Simulation summary

Q: What does WC give for Sc4Zr2Pd5Pt (C2/m) (remark: doubtful: it includes the strain energy of another functional's geometry)?
A: The energy of mixing from Sc2ZrPt3 and Sc2ZrPd3 in the Immm structure is 1.432 meV/atom.

Q: What does r²SCAN+rVV10 give for an Au (110) contact to 1L ZrSe₂?
A: The unrelaxed work of separation is 0.778 J/m², the spacing is 2.449 Å and the work function of the contact is 5.026 eV.

Q: What does r²SCAN give for an Au-for-Rh substitution (next to 3 Ge and 8 Zn) in Rh₂Zn₄GeSi (P-6m2, No. 187) (on 1 of 8 sublattice sites)?
A: The lattice constant a is 4.120 Å, the lattice constant c is 8.156 Å, the mean distance from the doped site to its 11 nearest neighbours is 2.730 Å and the change in volume per atom is 1.263 %.

Q: What does r²SCAN give for Sc₂Ag (Pnma, No. 62)?
A: The interband ε2 (3 eV) is 11 and the interband ε2 (5 eV) is 3.8.

In the lab, N2 (Pa-3) shows a refractive index of 1.22 (film, at 632.8 nm, 20 K).
Task: estimate the G0W0+BSE result for α-N (Pa-3, No. 205) (starting from the Pa-3 structure).
Answer: binding energy of the lowest direct exciton 6.431 eV, energy of the lowest bright exciton 12.25 eV and refractive index at 589 nm with excitons 1.294

Task: estimate the r²SCAN+rVV10 result for the orthorhombic Cr₃C₂ (001)/rhombohedral Sb₂Te₂Se (0001) interface.
Answer: shortest distance across 2.57 Å and interface dipole 0.57 eV

Task: estimate the r²SCAN result for Tb3Au3Ga8 (Immm).
Answer: interband ε2 (3 eV) 21 and interband ε2 (5 eV) 6.8

Q: What does r²SCAN+rVV10 give for Pt3Te22 (Cm)?
A: The volume is 30.1 Å³/atom.

Task: estimate the r²SCAN result for BaCaInGa (F-43m, No. 216).
Answer: permittivity at 633 nm (ε1) -8.5 and permittivity at 633 nm (ε2) 13

Q: What does LDA give for FeAu (Pm-3m, No. 221) (remark: not the ground state; doubtful: it includes the strain energy of another functional's geometry)?
A: The energy relative to the P4/mmm structure is 106.6 meV/atom.

Task: estimate the r²SCAN result for Ca₅Mg₂ (R-3m, No. 166).
Answer: reflectance (450 nm) 56 %, reflectance (550 nm) 71 %, reflectance (633 nm) 75 % and reflectance (650 nm) 76 %

Q: What does r²SCAN give for a (010) slab of olivine Mg₂SiO₄ (top layer a half-occupied layer of Mg, then O)?
A: The surface energy is 1.67 J/m2.